HfZr2CN2 in No. 164 by SevenNet-0 (machine-learned potential) → modulus of rigidity (Hill average) 110.7 GPa, modulus of elasticity (Hill average) 288.6 GPa, elastic constant C11 387.8 GPa, elastic constant C12 171.6 GPa, elastic constant C13 175.4 GPa, elastic constant C33 384.2 GPa
stannite copper zinc germanium sulfide by hybrid DFT (HSE06) → theoretical minimum direct band gap 1.71 eV, density ρ 4.32 g/cm^3; vs measured: band gap 2.25 eV (stannite, 300 K, direct), density 4.354 g/cm³ (stannite, 300 K, X-ray)
Fe2CsSb2O7 in No. 1 by r²SCAN+U → largest local moment 3.95 Bohr magnetons, saturation magnetic polarisation Js 0.00 T, FM stabilisation energy against the most favourable competing order -7 meV per magnetic atom
SbAsO4 in No. 141 by DFT (r2SCAN) → formation enthalpy -1.25 eV atom⁻¹
AuAgSc in No. 107 by DFT (r2SCAN) → r2SCAN electron-phonon resistivity at 300 K in the lowest-resistivity direction 9.56 μΩ-cm, ratio of the largest to the smallest principal resistivity calculated with r2SCAN 1.15, phonon-limited resistivity at 77 K from the Ziman formula (r2SCAN) 1.81 μΩ-cm, r2SCAN phonon-limited TCR at 300 K 0.355 % per K, τ_Drude (300 K, r2SCAN) 24.3 fs, Drude plasma frequency calculated with r2SCAN 4.48 eV
NaSrZn2Ge2 in P-3m1 by DFT (r2SCAN) → density ρ 4.67 g/cm^3, formation energy with respect to competing phases 58 meV atom⁻¹, density of states at the Fermi level 0.55 per eV per atom
AlCuRu in No. 216 by DFT-LDA → frequency of the lowest Γ-point optical mode (negative values denote imaginary frequencies) 228.7 cm-1
Rh4YLu in No. 216 by r²SCAN+rVV10 → total magnetic moment per atom 0.00 μ_B/atom
Na2HfF6 in P-31m, gap: HSE06, wavelength: 589, thickness: 500 by an independent-particle absorption spectrum (r²SCAN, shifted to HSE06's gap) (remark: on HSE06's gap) → absorption coefficient at 589 nm 0.00 per μm, photovoltaic efficiency limit for an absorber thickness of 500 nm 0.0 %, optical constant n at 589 nm 1.43, birefringence value (Δn) at λ = 589 nm 0.004, Abbe's number 92.0
lithium hexafluorostannate (Li2SnF6) in No. 12 by DFT (PBE) → formation enthalpy -2.73 eV atom⁻¹
Tl8K2Se5 in No. 1 by r²SCAN+rVV10 → density ρ 7.46 g/cm^3, formation energy with respect to competing phases 7 meV atom⁻¹, crystal binding energy relative to isolated atoms 2.88 eV atom⁻¹
löllingite (iron diarsenide), -3% strain applied along the [100] axis by DFT (PBEsol) (remark: without LO-TO splitting) → top zone-centre optical mode 357 cm-1
NbTiC in No. 156 by PET-MAD-S 1.6 (machine-learned potential) (remark: doubtful: the cell is unstable against strain in DFT) → modulus of rigidity (Hill average) 43.14 GPa, modulus of elasticity (Hill average) 119.1 GPa, elastic constant C11 317.0 GPa, elastic constant C12 84.00 GPa, elastic constant C13 93.88 GPa, elastic constant C33 313.8 GPa
vanadium arsenide (VAs) in No. 194, constrained to the VP lattice by DFT (PBE) → theoretical band-gap energy 0.00 eV; vs measured: unstrained VAs (Pnma): band gap 0 eV (metallic, no gap)
Be13Mg in No. 226 by DFT (r2SCAN) → density ρ 1.83 g/cm^3, formation energy with respect to competing phases 0 meV atom⁻¹, crystal binding energy relative to isolated atoms 3.65 eV atom⁻¹, density of states at the Fermi level 0.10 per eV per atom; vs measured: density 1.79 g/cm³ (298 K)
zinc-blende ZnTe, ε_biax = -1.5% in the (110) plane by PBEsol+D3(BJ) → mh* (harmonic average over directions) 0.204 m_e, strain energy 3.970 meV atom⁻¹, average in-plane normal stress (+ tensile, − compressive) -1.571 GPa; vs measured: unstrained ZnTe (F-43m): hole mass 0.6 m_e (300 K)